Calculated properties

r2SCAN meta-GGA run on RbLi(O2)2 (I-42d) finished: density = 2.97 g/cm³, energy above competing phases = 74 meV/atom, cohesive energy = 3.19 eV/atom
r2SCAN meta-GGA run on Ta-Ga-Sn compound Ta₆GaSn (Pm-3) finished: net magnetic moment = 0.00 μB/atom
DFT (PBEsol) run on fluorite-type niobium dihydride (Fm-3m) finished: volume = 7.7 Å³/atom; vs measured: volume 7.92 Å³/atom (diffraction)
r2SCAN meta-GGA run on Li2MgIn (F-43m) finished: least plasma energy over polarisations = 6.28 eV, share of sunlight that a flat surface absorbs = 33 %, plasmonic quality −ε1/ε2 at 250 nm = 2.08, reflectance at 250 nm = 72 %, transmittance of daylight through a film 10 nm thick = 23 %, contrast of the reflectance between polarisations at 250 nm = 0 points
PBEsol with the coupling to phonons run on Sr-Au-Be compound SrAu₃Be (P4mm) finished: Sommerfeld coefficient γ = 5.79 mJ/(mol K²)
r2SCAN meta-GGA run on Be3Ti7N9 (P3m1) finished: volume = 8.8 Å³/atom
r2SCAN meta-GGA run on δ-AuSn (P6₃/mmc), -1.6% (11-20) biaxial strain finished: volume = 22.6 Å³/atom; vs measured: unstrained AuSn (P63/mmc): volume 22.35 Å³/atom (diffraction)
r2SCAN meta-GGA run on Ti₂NiP₂ (titanium nickel phosphide) (Cmc2₁) finished: net magnetic moment = 0.00 μB/atom
r2SCAN, from the optical spectrum run on Hf-Rh compound Hf₃Rh₄ (R-3) finished: plasma energy of the free electrons = 2.66 eV
GW (G₀W₀@PBE) run on hexagonal diamond Si (P63/mmc), at 2 GPa finished: calculated band gap = 0.86 eV; vs measured: Si (4-layer polytype, P63/mmc) at ambient pressure: band gap 1.2 eV (optical transmission)
PBEsol ΔSCF run on matlockite-type SrBrF (P4/nmm) finished: Stokes shift of Ce³⁺ = 0.50 eV, depth of Ce³⁺'s 5d level below the conduction band = 1.45 eV
DFT (PBEsol) run on RbTaOCl₄ (P4) finished: density = 3.80 g/cm³
vdW-DF-C09 run on B11 TiAu finished: volume = 16.6 Å³/atom; vs measured: TiAu (Pm-3m): volume 17.23 Å³/atom (diffraction)
r2SCAN meta-GGA run on Pt-Ru compound PtRu₂ (P-3m1) finished: volume = 14.1 Å³/atom
MACE-MPA-0 (machine-learned potential) run on rock-salt tantalum(IV) carbide (Fm-3m), -1.6% (001) biaxial strain finished: lowest optical phonon at the zone centre (negative if imaginary) = 440.4 cm⁻¹
r2SCAN meta-GGA run on Ti2N2S (P-3m1) finished: density = 4.28 g/cm³, cohesive energy = 5.97 eV/atom
r2SCAN meta-GGA run on YMgZn2 (Fm-3m) finished: phonon-limited resistivity at 300 K along the best direction in r2SCAN = 11.36 μΩ cm, ratio of the highest to the lowest resistivity by direction in r2SCAN = 1, phonon-limited resistivity at 77 K by Ziman's formula in r2SCAN = 2.02 μΩ cm, rise of the phonon-limited resistivity with temperature at 300 K in r2SCAN = 0.35 % per K, Drude lifetime of the electrons at 300 K in r2SCAN = 13.5 fs, plasma energy in r2SCAN = 5.66 eV
r2SCAN meta-GGA run on Ti₃Nb₇Ge₆ (titanium niobium germanide) (P-62m) finished: volume = 16.8 Å³/atom
r2SCAN+rVV10 run on CaAuP (calcium gold phosphide) (P6₃/mmc) finished: net magnetic moment = 0.00 μB/atom
DFT (PBEsol) run on Ru-Co-Ga compound RuCoGa₂ (P4/mmm) (remark: without LO-TO splitting) finished: highest zone-center phonon frequency = 242 cm-1
PET-OMAD-S (machine-learned potential) run on defect chalcopyrite cadmium aluminum selenide finished: shear modulus (Hill average) = 19.91 GPa, Young's modulus (Hill average) = 50.38 GPa, elastic constant C11 = 53.32 GPa, elastic constant C12 = 22.58 GPa, elastic constant C13 = 29.56 GPa, elastic constant C33 = 52.10 GPa
DFT (PBEsol) run on α-Zr (P63/mmc) finished: lattice constant a = 3.183 Å, lattice constant c = 5.117 Å, density = 6.746 g/cm³, mean distance to the nearest neighbour = 3.150 Å, shortest distance from Zr to another atom = 3.150 Å; vs measured: a = 3.231 Å (α, hP2), density 6.506 g/cm³ (at STP)
PBE+U run on Sr2NiIrO6 (C2/m) finished: largest atomic moment = 1.73 μB, magnetisation = 0.00 T, lead of parallel spins over the best other order = -32 meV per magnetic atom
PET-OMAD-S (machine-learned potential) run on In₂GaSb₃ (indium gallium antimonide) (Imm2) (remark: without LO-TO splitting) finished: highest zone-center phonon frequency = 201 cm-1
DFT (PBEsol) run on CrBe4Al (P3m1) finished: density = 3.39 g/cm³, states at Fermi level = 0.36 per eV per atom
DFT (PBEsol) run on sudburyite (palladium monoantimonide) (P6₃/mmc) finished: density = 9.398 g/cm³, mean distance to the nearest neighbour = 2.740 Å, lattice constant a = 4.087 Å, lattice constant c = 5.573 Å, mean distance from the Pd site to its 8 nearest neighbours = 2.752 Å; vs measured: density 9.41 g/cm³ (sudburyite, calculated from X-ray cell), a = 4.07, c = 5.582 Å (NiAs type)
PET-OMAD-S (machine-learned potential) run on cubic diamond (carbon), external pressure of 3 GPa finished: longitudinal speed of sound in a polycrystal = 17.30 km/s, transverse speed of sound in a polycrystal = 11.54 km/s, elastic Debye temperature = 2117 K; vs measured: C (diamond, Fd-3m) at ambient pressure: longitudinal speed of sound 18.3 km/s (average longitudinal velocity), transverse speed of sound 12.3 km/s (derived from measured elastic constants), Debye temperature 1840 K (approximate value)
r2SCAN+U+rVV10 run on Fe₂OCl₄ (P-1) finished: volume = 24.6 Å³/atom
r2SCAN+rVV10 run on Rb₂SnPo₅ (I4/mcm) finished: net magnetic moment = 0.00 μB/atom
PBEsol+DMFT at 600 K with J = 0.77 eV and a fixed double counting, paramagnetic run on Fe₁₀B₃ (iron boride) (C2/c), j: 0.77, double counting: fixed, kelvin: 600 finished: paramagnet's gap by DMFT = 0.0 eV, mass enhancement by DMFT = 2.7, electronic heat capacity coefficient γ by DMFT, per formula unit = 174.7 mJ/(mol K²), paramagnet's largest lasting local moment along one axis by DMFT = 1.8 μB, largest instantaneous local moment along one axis by DMFT = 2.40 μB
r2SCAN+rVV10 run on Li4Ag2In (P2/m) finished: density = 5.12 g/cm³, energy above competing phases = 33 meV/atom, cohesive energy = 2.40 eV/atom, states at Fermi level = 0.27 per eV per atom
r2SCAN meta-GGA run on Ti-Mo compound TiMo₂ (I4/mmm) finished: density of states within about 0.2 eV of the Fermi level = 0.755 states/eV per atom, mean Fermi velocity = 4.941 10⁵ m/s, shear modulus (Hill average) = 90.19 GPa, Young's modulus (Hill average) = 235.6 GPa, elastic constant C11 = 405.1 GPa, elastic constant C12 = 96.87 GPa